Y3As2 (yttrium arsenide) (R-3m)
functional: LDA
V/N: 26.2 Å3/atom

Co2N (cobalt nitride) (Pnnm)
functional: r²SCAN
V/N: 9.2 Å3/atom
expt.: volume 9.52 Å³/atom (diffraction)

Cr3Ge (Pm-3n), -3% biaxial strain in the (111) plane
functional: PET-OMAD-S (machine-learned potential)
V/N: 11.2 Å3/atom

Tl2PaNpO6 (thallium protactinium neptunium oxide) (I4/mmm)
functional: r²SCAN
V/N: 16.5 Å3/atom

2H-LiTaS2 (P63/mmc)
functional: r²SCAN
V/N: 15.7 Å3/atom

AgGaSnSiP4 (I-4)
functional: r²SCAN
V/N: 21.4 Å3/atom

Ba2HfZrN4 (barium hafnium zirconium nitride) (I-4)
functional: OFR2
V/N: 18.8 Å3/atom

Sc2SbO (Pmmn)
functional: r²SCAN
V/N: 18.0 Å3/atom

CuAlTeS (I212121)
functional: r²SCAN+rVV10
V/N: 22.3 Å3/atom

Y2Co3Ge (yttrium cobalt germanide) (P63/mmc)
functional: r²SCAN
V/N: 16.4 Å3/atom

EuBe2P2 (europium beryllium phosphide) (P-3m1)
functional: r²SCAN
V/N: 16.6 Å3/atom

KNaS2O7 (P-1)
functional: r²SCAN
V/N: 13.9 Å3/atom
expt.: volume 14.00 Å³/atom (diffraction)

ZnMoN2 (zinc molybdenum nitride) (P63mc), ε_biax = +2% in the (10-10) plane
functional: HSE
V/N: 10.7 Å3/atom

Sr2Cu2MgO2Se2 (I4/mmm)
functional: MACE-MPA-0+D3(BJ) (machine-learned potential)
V/N: 16.4 Å3/atom

Mg-Bi compound MgBi2 (C2/m)
functional: GGA-PBEsol
V/N: 27.9 Å3/atom

Si(SO4)2 (C2/m)
functional: r²SCAN+rVV10
V/N: 11.8 Å3/atom

Ba3Mg2As4 (C2/m), at 6 GPa
functional: GGA-PBEsol
V/N: 25.7 Å3/atom

TaMo2N (C2/m)
functional: MACE-MPA-0 (machine-learned potential)
V/N: 13.6 Å3/atom

Os-Ir compound OsIr2 (P-3m1)
functional: r²SCAN+rVV10
V/N: 14.0 Å3/atom

Sc-Fe-Al compound Sc2Fe2Al (Immm)
functional: r²SCAN
V/N: 16.9 Å3/atom

B22P3S4 (P-3m1)
functional: r²SCAN
V/N: 10.4 Å3/atom

Nb2TaSiGe5 (C2), ε_biax = +2.4% in the (001) plane
functional: HSE
V/N: 16.3 Å3/atom

Pt4Ge (Cmmm)
functional: HSE
V/N: 16.0 Å3/atom

Ho2CuB8O16 (Pbam)
functional: r²SCAN+U
V/N: 9.7 Å3/atom
expt.: volume 9.81 Å³/atom (diffraction)